DFT results

1. Sn4SiGe3 (space group R3m): HSE06 calculated bandgap energy 0.00 eV
2. Ni2Ti2Sb (space group P4/mbm, No. 127): r2SCAN calculated bandgap energy 0.00 eV
3. ScCuRaS3 (space group Cmcm, No. 63): HSE06 calculated bandgap energy 1.81 eV
4. Al3B2As5 (space group Imm2, No. 44), -3% equibiaxial strain in (100): HSE06 calculated bandgap energy 1.21 eV
5. MgTiZnGa (space group Pmmm): HSE12 calculated bandgap energy 0.00 eV
6. Dy3Se4 (space group I-43d): HSE06 (remark: 4f levels left out) calculated bandgap energy 0.00 eV
7. Cd2TiO4 (space group C2/m): HSE06 calculated bandgap energy 3.47 eV
8. diindium pentatelluride(I): rVV10 calculated bandgap energy 0.59 eV
9. BaBiAuTe3 (space group P21/m): HSE06 calculated bandgap energy 0.95 eV
10. bismuth phosphate (space group P21/m, No. 11): GW (G0W0 from r2SCAN) calculated bandgap energy 6.24 eV; vs lab value: band gap 4.54 eV (powder, diffuse reflectance)
11. SnCu2Te3 (space group Imm2, No. 44): HSE06 calculated bandgap energy 0.10 eV
12. CoNi2Ga (space group P4/mmm): HSE06 calculated bandgap energy 0.00 eV